DFT results

At the r2SCAN+U level, Na3VF6 [P21/c] shows a crystallographic density D_x of 3.15 g/cm³ and a ΔE vs. competing phases of -17 meV/atom. When it is measured, the density is 3.09 g/cm³ (cryolite, powder).
According to HSE06@PBE, MgZnO2 [P-4m2] (+1.6% biaxial strain in the (100) plane) has a computed minimum direct energy gap of 3.591 eV. In the lab, MgZnO2 (alloy, P63mc) shows a band gap of 4.5 eV (film).
At the hybrid DFT (HSE06) level, LiZrTe2 [R-3m] shows a crystallographic density D_x of 5.91 g/cm³.
At the DFT (r2SCAN) level, orthorhombic PtSi [Pnma] shows a crystallographic density D_x of 12.29 g/cm³, a ΔE vs. competing phases of -32 meV/atom, a cohesive energy (E_coh) of 5.86 eV/atom and a total density of states (TDOS) at E_F of 0.22 per eV per atom. As measured, it has a density of 12.4 g/cm³ (orthorhombic, 298 K).
At the DD-r2SCANH level, KMgPO4 [I-4] shows a computed band gap of 9.44 eV.
According to DFT (PBEsol), delafossite CuAlO2 [R-3m] (+1.5% uniaxial strain along [11-20], other dimensions held) has a strain energy per atom of 1.827 meV/atom and a uniaxial stress (tension positive) of 4.278 GPa.
According to r2SCAN, beryllium-doped AlAs containing 40 mol% GaAs, with a dopant concentration of 10^19.3 cm⁻³, after growth in 10^−1 bar of hydrogen at 600 °C and anion share 0.66 followed by annealing at 450 °C has a log10 hole carrier concentration (cm-3) of 19.30 and a supersaturation (μ − μ_sat) of -0.178 eV.
At the r2SCAN+U level, InMoF4 [I4_1md] shows a cell volume per atom of 17.3 A^3/atom.
At the r2SCAN+U level, NiSbO4 [I4_1md] shows a total density of states (TDOS) at E_F of 0.032 per eV per atom.
At the r2SCAN+rVV10 level, Mg4CdS5 [I4/m] shows a cell volume per atom of 18.1 A^3/atom.
At the DFT (r2SCAN) level, KPdO2(NO3) [P3] shows a crystallographic density D_x of 3.50 g/cm³, a ΔE vs. competing phases of 31 meV/atom, a cohesive energy (E_coh) of 3.79 eV/atom and a total density of states (TDOS) at E_F of 0.26 per eV per atom.
According to DFT (r2SCAN), RbTlPb2Se6 [P1] has a crystallographic density D_x of 5.78 g/cm³ and a cohesive energy (E_coh) of 2.79 eV/atom.
According to optB86b-vdW, Ti2VCN2 [I4/mmm] has a cell volume per atom of 9.3 A^3/atom.
According to HSE06 with spin-orbit coupling, Ag2O [Fm-3m] has an E_inv (HSE06, negative for inverted bands) of -1.77 eV.
At the r2SCAN+rVV10 level, Na2CrBr4 [C2/m] shows a maximum magnetic moment on an individual atom of 3.56 μB, a saturation magnetization of 0.00 T and an energy gain of the FM state over the most stable alternative spin configuration of -6 meV per magnetic atom.
At the DFT (r2SCAN) level, Pd2GaSn [Pmn2_1] shows a net spin moment of 0.00 μ_B/atom.